Crystal; Space group; System; Functional; Theoretical energy band gap [eV]; experimental value
V2Mo2O11; P-1; -; HSE06 hybrid DFT; 2.36; -
V3Re3Sb2; R32; -; DFT (PBEsol); 0.00; -
La3Pd3Ag; C2/m; -; r2SCAN meta-GGA; 0.00; -
Sr8NiMn2N8; C2/m; -; HSE06 hybrid DFT; 0.83; -
Hf3NbS8; R-3m; -; rev-vdW-DF2; 0.00; -
Cs2AgAsI6; Fm-3m; -; HSE06 hybrid DFT; 0.78; -
ScMoO4F; C2/m; -; HSE06 hybrid DFT; 5.26; -
Pb2SeTe; Pmm2; -; LDA (VWN); 0.38; PbSe0.5Te0.5 (alloy, Fm-3m): band gap 0.3 eV (300 K, optical gap)
C14H10O4; P2/c; -; HSE06 hybrid DFT; 3.25; -
LiLaHf2N4; Cmcm; -; HSE06 hybrid DFT; 0.90; -
ScPd8; I4/mmm; -; PBEsol+DMFT; 0.00; -
Ca2PdAg; P21/m; -; r2SCAN meta-GGA; 0.00; -
PbPdTeO6; P-31c; -; HSE06 hybrid DFT; 2.27; -
Be2Zn3CdSe4Te2; P1; -; HSE06 hybrid DFT; 2.37; -
Zr2WGe2; P4/mbm; -; HSE06 hybrid DFT; 0.00; -
Mg2CdZn2S5; I-4m2; +3% (001) biaxial strain; r²SCAN+D4; 2.67; -
antiperovskite Ca3SnO; -; -; r2SCAN meta-GGA; 0.14; -
LaCu2Zn; R-3m; -; r2SCAN meta-GGA; 0.00; -
ZrMoN; P4/nmm; external pressure of 16 GPa; r2SCAN meta-GGA; 0.00; -
SrCuO2; Cmcm; -; HSE12s; 0.00; band gap 1.42 eV (single crystal, 300 K, polarized absorption)
CdPd7BrF15; R3; -; r²SCAN0; 3.81; -
ZrTi2V2N5; I4/mmm; (110) face, 8.5 Å slab; HSE06 hybrid DFT; 0.00; -
Sr2Bi2O7; C2/m; -; WC; 0.98; -
Sb3Te7; P1; -; r²SCAN+rVV10; 0.68; -
Bi6MoO12; R-3; -; HSE06 hybrid DFT; 2.68; -
PbSnTe2; R3m; (11-20) surface, 8.8 Å film; HSE06 hybrid DFT; 1.30; -
CaCdSiO4; Pnma; -; HSE06 hybrid DFT; 4.22; -
KNaHg2Br6; R-3; (11-20) face, 3.6 Å slab; HSE06 hybrid DFT; 4.08; -
Sc2MgCu2Au2Al; P-4m2; -; r2SCAN meta-GGA; 0.00; -
Na2Zn3(SeO3)4; C2/c; on the r2SCAN structure; evGW0; 6.69; -
CdPb4Se5; I4/mmm; -; HSE12s; 0.79; -
BaPtCl4; I-4m2; -; HSE06 hybrid DFT; 3.46; -